First-principles data

Compound  Symmetry  experiment  Theory  Result
Sr2CaSnS4  P2/m  -  r²SCAN+rVV10  shear modulus μ 34.6 GPa; Young's modulus 86.6 GPa; Poisson ratio 0.25; density 3.75 g/cm³; incompressibility K 58.0 GPa; universal elastic anisotropy (AU) 0.88
Ba2V5O9  P4/mmm  -  r²SCAN+U  shear modulus μ 109 GPa; Young's modulus 269 GPa; Poisson ratio 0.23; density 5.88 g/cm³; incompressibility K 163 GPa; universal elastic anisotropy (AU) 0.08
CuTc2O8  P-1  -  r²SCAN+rVV10  shear modulus μ 15.4 GPa; Young's modulus 38.2 GPa; Poisson ratio 0.24; density 4.13 g/cm³; incompressibility K 18.8 GPa; universal elastic anisotropy (AU) 4.0
Cd3Se2S  Cc  -  r²SCAN+rVV10  shear modulus μ 15.0 GPa; Young's modulus 41.3 GPa; Poisson ratio 0.38; density 5.36 g/cm³; incompressibility K 57.0 GPa; universal elastic anisotropy (AU) 1.4
Mg2AlTaN4  Pmn21  -  r2SCAN meta-GGA  shear modulus μ 72.1 GPa; Young's modulus 187 GPa; Poisson ratio 0.29; density 5.26 g/cm³; incompressibility K 148 GPa; universal elastic anisotropy (AU) 0.27
Ca2Bi2O5  P21/c  Ca2Bi2O5 (P-1): density 6.468 g/cm³ (from XRD lattice parameters)  r2SCAN meta-GGA  shear modulus μ 29.9 GPa; Young's modulus 76.8 GPa; Poisson ratio 0.29; density 6.77 g/cm³; incompressibility K 47.0 GPa; universal elastic anisotropy (AU) 1.8
Ti8NiZn3  P4/mmm  -  r2SCAN meta-GGA  shear modulus μ 58.2 GPa; Young's modulus 152 GPa; Poisson ratio 0.30; density 5.63 g/cm³; incompressibility K 128 GPa; universal elastic anisotropy (AU) 2.4
WO2(SeO3)  P21/m  -  r²SCAN+D4  shear modulus μ 27 GPa; Young's modulus 70 GPa
V6O13  C2/m  -  r²SCAN+U  shear modulus μ 74 GPa; Young's modulus 194 GPa
CrSeS  Imma  -  r2SCAN meta-GGA  shear modulus μ 16 GPa; Young's modulus 44 GPa
Rh2ZnGa  P4/mmm  -  r2SCAN meta-GGA  shear modulus μ 95 GPa; Young's modulus 246 GPa
In2S3  C2/m  In2S3 (I41/amd): bulk modulus 57 GPa (powder, 300 K, synchrotron X-ray diffraction in a diamond anvil cell); In2S3 (β, I41/amd): density 4.63 g/cm³ (300 K)  r2SCAN meta-GGA  shear modulus μ 30.6 GPa; Young's modulus 75.8 GPa; Poisson ratio 0.24; density 4.66 g/cm³; incompressibility K 48.3 GPa; universal elastic anisotropy (AU) 0.17